{"formula": "Sc2AgGa3", "sg": "Pmm2", "xc": "vdW-DF3-opt1", "cell volume per atom [Å³ per atom]": 17.6}
{"formula": "NiTiO3 (nickel titanate)", "sg": "P1", "xc": "r2SCAN+U", "cell volume per atom [Å³ per atom]": 10.1, "lab value": "NiTiO3 (R-3): volume 10.11 Å³/atom (diffraction)"}
{"formula": "MgScCu3Ag", "sg": "R3m", "xc": "DFT-r2SCAN", "cell volume per atom [Å³ per atom]": 15.5}
{"formula": "Zn0.933Cr0.067Te", "sg": "F-43m", "case": "random alloy", "xc": "r2SCAN+rVV10", "cell volume per atom [Å³ per atom]": 28.2}
{"formula": "PtSnTe3S", "sg": "P3m1", "case": "under uniaxial strain of -0.5% in the [11-20] direction", "xc": "r2SCAN+rVV10", "cell volume per atom [Å³ per atom]": 26.3}
{"formula": "LiMgPO4 (lithium magnesium phosphate)", "sg": "Pnma", "xc": "DFT-PBE", "cell volume per atom [Å³ per atom]": 10.4, "lab value": "volume 10.05 Å³/atom (diffraction)"}
{"formula": "Sc4In4Te7Se", "sg": "R3m", "xc": "DFT-PBEsol", "cell volume per atom [Å³ per atom]": 28.6}
{"formula": "GeSeS", "sg": "P21/c", "xc": "r2SCAN+rVV10", "cell volume per atom [Å³ per atom]": 25.7}
{"formula": "Yb2CuGe6", "sg": "Amm2", "xc": "DFT-r2SCAN", "cell volume per atom [Å³ per atom]": 19.4}
{"formula": "La3Pt8Sn", "sg": "R3m", "xc": "DFT-r2SCAN", "cell volume per atom [Å³ per atom]": 19.8}
{"formula": "CoSi (cobalt monosilicide)", "sg": "C2/m", "xc": "PET-OMat-S (machine-learned potential)", "cell volume per atom [Å³ per atom]": 11.9}
{"formula": "Zn3SiGe2P6", "sg": "C2", "xc": "DFT-HSE06", "cell volume per atom [Å³ per atom]": 19.7}
{"formula": "InS (indium monosulfide)", "sg": "Pnnm", "xc": "vdW-DF2", "cell volume per atom [Å³ per atom]": 28.2, "lab value": "volume 23.29 Å³/atom (diffraction)"}
{"formula": "Zr2Co2Au", "sg": "Immm", "xc": "DFT-PBEsol", "cell volume per atom [Å³ per atom]": 15.9}
{"formula": "BiOS", "sg": "Cmce", "xc": "r2SCAN+rVV10", "cell volume per atom [Å³ per atom]": 18.1}
{"formula": "Bi2HfO4S", "sg": "P21/c", "xc": "r2SCAN+rVV10", "cell volume per atom [Å³ per atom]": 15.2}
{"formula": "AcVO4", "sg": "I41/amd", "xc": "DFT-r2SCAN", "cell volume per atom [Å³ per atom]": 16.3}
{"formula": "Rb2PbCd2Se4", "sg": "C2/m", "case": "under uniaxial strain of +1% in the [010] direction", "xc": "PET-OMat-S+D3(BJ) (machine-learned potential)", "cell volume per atom [Å³ per atom]": 30.8}
{"formula": "La6Mg23P", "sg": "Fm-3m", "xc": "DFT-r2SCAN", "cell volume per atom [Å³ per atom]": 26.1, "lab value": "volume 26.12 Å³/atom (298 K, diffraction)"}
{"formula": "epsilon-tellurium tetraiodide", "xc": "BEEF-vdW", "cell volume per atom [Å³ per atom]": 50.5}
{"formula": "AlB3PAs3", "sg": "Pm", "xc": "DFT-PBEsol", "cell volume per atom [Å³ per atom]": 15.2}
{"formula": "LiSrPuSe3", "sg": "P21/m", "xc": "r2SCAN+rVV10", "cell volume per atom [Å³ per atom]": 26.7}
{"formula": "Cu3S2", "sg": "R32", "xc": "DFT-r2SCAN", "cell volume per atom [Å³ per atom]": 15.1}
{"formula": "ordered GaP0.8As0.2", "sg": "R3m", "xc": "DFT (LDA)", "cell volume per atom [Å³ per atom]": 20.2}
{"formula": "B-type dysprosium oxide", "xc": "DFT-r2SCAN", "cell volume per atom [Å³ per atom]": 13.7, "lab value": "Dy2O3 (Ia-3): volume 15.01 Å³/atom (diffraction)"}
{"formula": "Hg4Se3S", "sg": "P-4m2", "xc": "DFT-r2SCAN", "cell volume per atom [Å³ per atom]": 28.6}
{"formula": "RhZn2Al6", "sg": "P-62m", "xc": "DFT (LDA)", "cell volume per atom [Å³ per atom]": 15.0}
{"formula": "Ti5Co4Al", "sg": "P4/mmm", "case": "-3% biaxial strain in the (110) plane", "xc": "PET-OMat-S (machine-learned potential)", "cell volume per atom [Å³ per atom]": 13.4}
{"formula": "Ca4PCl5", "sg": "C2/m", "xc": "DFT-PBEsol", "cell volume per atom [Å³ per atom]": 26.7}
{"formula": "Tl3CeF7", "sg": "Cm", "xc": "DFT-r2SCAN", "cell volume per atom [Å³ per atom]": 20.1}
{"formula": "tetragonal calcium titanate", "case": "under uniaxial strain of +2.4% in the [100] direction", "xc": "DFT-PBEsol", "cell volume per atom [Å³ per atom]": 11.2, "lab value": "unstrained CaTiO3 (I4/mcm): volume 11.76 Å³/atom (298 K, diffraction)"}
{"formula": "C2H3AuClN", "sg": "P21/m", "case": "0.5 GPa", "xc": "r2SCAN+D3(BJ)+SOC", "cell volume per atom [Å³ per atom]": 13.2}